First-principles data

| compound | symmetry | system | method | result | measured |
|---|---|---|---|---|---|
| Co4Si3Zn | R3, no. 146 | under biaxial strain of -2.4% in the (0001) plane | PBEsol+DMFT | electronic specific heat coefficient 26.360 mJ/(mol K²) | - |
| Sc6Pt2S | P21/c | - | DFT (r2SCAN) | E_hull 82 meV/atom; atomisation energy per atom 5.36 eV per atom; D(EF) 0.85 per eV per atom; bare electronic specific heat coefficient γ 18.09 mJ/(mol K²); density ρ 6.03 g/cm3; formation energy per atom including spin-orbit coupling -1.087 eV per atom | - |
| YHf2Co9 | R-3m | - | DFT (r2SCAN) | E_hull 30 meV/atom; atomisation energy per atom 5.12 eV per atom; D(EF) 1.09 per eV per atom; bare electronic specific heat coefficient γ 30.7 mJ/(mol K²); density ρ 9.96 g/cm3; formation energy per atom including spin-orbit coupling -0.178 eV per atom | - |
| HfIr2 | I4_1/amd, no. 141 | - | DFT (r2SCAN) | E_hull 0.0 meV/atom; atomisation energy per atom 7.79 eV per atom; D(EF) 0.54 per eV per atom; bare electronic specific heat coefficient γ 3.81 mJ/(mol K²); density ρ 19.52 g/cm3; formation energy per atom including spin-orbit coupling -0.916 eV per atom | - |
| Ta4V3W | P4/mmm, no. 123 | - | PBEsol+DMFT | electronic specific heat coefficient 35.696 mJ/(mol K²) | - |
| BFe | Cmcm, no. 63 | under biaxial strain of +2.4% in the (001) plane | PBEsol+DMFT | electronic specific heat coefficient 28.76 mJ/(mol K²) | unstrained BFe (Pnma): Sommerfeld coefficient = 10.33 mJ/(mol K²) |
| Cu3Ni5 | Cmmm, no. 65 | - | DFT (r2SCAN) | E_hull 63 meV/atom; atomisation energy per atom 4.31 eV per atom; D(EF) 0.77 per eV per atom; bare electronic specific heat coefficient γ 14.48 mJ/(mol K²); density ρ 9.30 g/cm3 | - |
| CaInRh2 | P4/mmm, no. 123 | - | DFT (r2SCAN) | E_hull 53 meV/atom; atomisation energy per atom 4.33 eV per atom; D(EF) 0.39 per eV per atom; bare electronic specific heat coefficient γ 3.68 mJ/(mol K²); density ρ 8.55 g/cm3 | - |
| AuF12Ta2 | P-1, no. 2 | - | r2SCAN+rVV10 | constant-volume heat capacity at 50 K 94 J/(mol K); constant-volume heat capacity at 100 K 177 J/(mol K); constant-volume heat capacity at 200 K 264 J/(mol K); constant-volume heat capacity at 298 K 308 J/(mol K); constant-volume heat capacity at 600 K 354 J/(mol K); constant-volume heat capacity at 1000 K 366 J/(mol K) | - |
| orthorhombic B2Ru | - | spin-orbit: if heavy | r2SCAN with the coupling to phonons | linear specific heat coefficient γel (r2SCAN, incl. any SOC correction) 1.77 mJ/(mol K²) | Sommerfeld coefficient = 1.65 mJ/(mol K²) (from 0.085 to 3 K, from the heat capacity, on a polycrystal) |
| Ca2Ir3NiSb4 | P-4m2, no. 115 | - | DFT (r2SCAN) | E_hull 84 meV/atom; atomisation energy per atom 4.56 eV per atom; D(EF) 0.51 per eV per atom; bare electronic specific heat coefficient γ 12.0 mJ/(mol K²); density ρ 9.40 g/cm3; formation energy per atom including spin-orbit coupling -0.506 eV per atom | - |
| FOY | Pnma, no. 62 | - | DFT-PBEsol | min. optical phonon freq. at Γ (imag. as negative) 64.02 1/cm; direction-averaged CLTE at 300 K 6.924 10⁻⁶/K; Grüneisen γ(300 K) 0.758; isobaric heat capacity at 300 K 62.28 J/(mol K); entropy (298.15 K) 62.85 J/(mol K) | - |
| Nb2Si2Zr | P4/mbm, no. 127 | - | DFT (r2SCAN) | E_hull 65 meV/atom; atomisation energy per atom 6.36 eV per atom; D(EF) 0.26 per eV per atom; bare electronic specific heat coefficient γ 3.00 mJ/(mol K²); density ρ 6.64 g/cm3 | - |
| B20 CoSi | P213 | - | PBEsol+DMFT | electronic specific heat coefficient 0.996 mJ/(mol K²) | Sommerfeld coefficient = 1.3 mJ/(mol K²) |
| CGa2V6 | I4/mmm, no. 139 | - | PBEsol+DMFT | electronic specific heat coefficient 32.481 mJ/(mol K²) | - |
| Mo3Ta3W2 | Pmmm, no. 47 | - | DFT (r2SCAN) | E_hull 44 meV/atom; atomisation energy per atom 7.22 eV per atom; D(EF) 0.46 per eV per atom; bare electronic specific heat coefficient γ 8.72 mJ/(mol K²); density ρ 15.12 g/cm3; formation energy per atom including spin-orbit coupling -0.138 eV per atom | - |